Simulation summary

Q: What does r2SCAN meta-GGA give for the (0 0 1) facet of Hf2NiP (P2_1/m) (terminated by Hf over P)?
A: The workfunction is 2.80 eV.

Task: estimate the r2SCAN meta-GGA result for the (10-11) facet of Mg2Ni3Rh (R-3m) (terminated by Mg over Ni2Rh).
Answer: workfunction 3.18 eV

Q: What does TASK give for the (1 1 0) facet of La2YNi (Pnma) (8.6 Å thick)?
A: The workfunction is 2.42 eV.

Q: What does r2SCAN meta-GGA give for the (0 0 1) facet of ScRhAu2 (P4/mmm) (terminated by 2 Au over ScRh)?
A: The workfunction is 4.40 eV.

Task: estimate the HSE06 hybrid DFT result for the (10-10) facet of PdZn5 (P-62m) (4.1 Å thick) (remark: doubtful).
Answer: workfunction 3.64 eV

Task: estimate the DFT (PBEsol) result for the (20-21) facet of β-Nb2N (P-31m).
Answer: workfunction 3.52 eV

Task: estimate the r2SCAN meta-GGA result for the (1 1 0) facet of U2Pt2In (P4/mbm) (terminated by Pt over U2Pt2).
Answer: workfunction 4.13 eV

Task: estimate the r2SCAN meta-GGA result for the (1 0 0) facet of Ba5Sr4 (I4/mmm) (terminated by Sr over 2 Ba and BaSr2).
Answer: workfunction 2.42 eV

Q: What does r2SCAN meta-GGA give for the (0 1 0) facet of ScPtZn (Cmcm) (terminated by Pt over Sc)?
A: The workfunction is 3.84 eV.

Task: estimate the r2SCAN meta-GGA result for the (0 0 1) facet of SrAl4 (I4/mmm) (terminated by a half-occupied layer of Sr over Al).
Answer: workfunction 3.11 eV
When SrAl4 (body-centred tetragonal, I4/mmm) is measured, the work function is 3.05 eV (film, (001) face, UPS secondary electron cutoff).

Q: What does r2SCAN meta-GGA give for the (1 0 0) facet of TbNiIrAs2 (P4/nmm) (NM calculation)?
A: The workfunction is 4.28 eV.

Task: estimate the r2SCAN meta-GGA result for the (1 3 1) facet of YSiH (Cmcm).
Answer: workfunction 3.28 eV

Q: What does r2SCAN+SOC give for the (10-10) facet of La3Rh2CuIn3 (P-62m) (19.5 Å thick)?
A: The workfunction is 2.63 eV.

Task: estimate the r2SCAN meta-GGA result for the (1 1 0) facet of Pr3Sn (Pm-3m).
Answer: workfunction 2.90 eV

Task: estimate the r2SCAN meta-GGA result for the (11-20) facet of NbTi2C3 (P-3m1) (9.2 Å thick).
Answer: workfunction 3.83 eV

Q: What does r2SCAN meta-GGA give for the (1 0 0) facet of SrPt2GaAl (I-4m2) (10.5 Å thick)?
A: The workfunction is 3.66 eV.

Task: estimate the r2SCAN meta-GGA result for the (1 0 0) facet of Y2Ni2In (P4/mbm) (terminated by Y over Ni).
Answer: workfunction 3.05 eV

Q: What does r2SCAN meta-GGA give for the (110) surface of MgNi2O4 (I41/amd) (ending in half a plane of Mg over 2 O)?
A: The workfunction is 5.08 eV.

Task: estimate the r2SCAN meta-GGA result for the (10-10) facet of YPt2B (P6_222) (terminated by Pt over Y2B2).
Answer: workfunction 3.38 eV

Q: What does r2SCAN meta-GGA give for the (001) surface of Zr3IrS (Cmcm) (ending in half a plane of S over Zr)?
A: The workfunction is 3.75 eV.

Task: estimate the r2SCAN meta-GGA result for the (0 0 1) facet of Sr3Zn3In (Cmcm) (terminated by Sr over Zn).
Answer: workfunction 2.28 eV

Q: What does r2SCAN+rVV10 give for the (1 1 1) facet of michenerite (BiPdTe) (terminated by a half-occupied layer of Te over Bi)?
A: The workfunction is 4.84 eV.

Task: estimate the r2SCAN meta-GGA result for the (0 0 1) facet of TiSi (Cmcm).
Answer: workfunction 4.00 eV

Task: estimate the DFT (PBEsol) result for the (105) surface of MgV2Pd2 (I4/mmm).
Answer: workfunction 4.52 eV

Task: estimate the DFT (PBEsol) result for the (1 1 0) facet of RhNi4 (I4/mmm) (5.4 Å thick).
Answer: workfunction 5.02 eV

Task: estimate the HSE06 hybrid DFT result for the (0 1 0) facet of Ca3Zn2Ge4 (C2/m) (6.3 Å thick).
Answer: workfunction 3.76 eV

Task: estimate the HSE06 hybrid DFT result for the (1 1 0) facet of Ta2WMn (Fm-3m) (8.8 Å thick) (remark: doubtful).
Answer: workfunction 4.77 eV

Task: estimate the r2SCAN+rVV10 result for the (111) surface of Ni8N (Fm-3m) (4.1 Å film).
Answer: workfunction 5.22 eV

Task: estimate the r2SCAN+rVV10 result for the (1 0 3) facet of Sr7Bi3O2 (I4/mmm) (terminated by Bi over Sr).
Answer: workfunction 2.60 eV

Task: estimate the r2SCAN+SOC result for the (10-10) facet of CaPt2In (P6_3/mmc) (7.9 Å thick).
Answer: workfunction 3.62 eV

Task: estimate the r2SCAN meta-GGA result for the (01-12) surface of Zr3Ru4In (R-3m) (ending in half a plane of Ru over 2 Zr, 2 Ru and ZrIn).
Answer: workfunction 3.64 eV

Q: What does r2SCAN+rVV10 give for the (1 0 0) facet of TaTe4 (P4/ncc) (terminated by 2 Te over Te)?
A: The workfunction is 3.90 eV.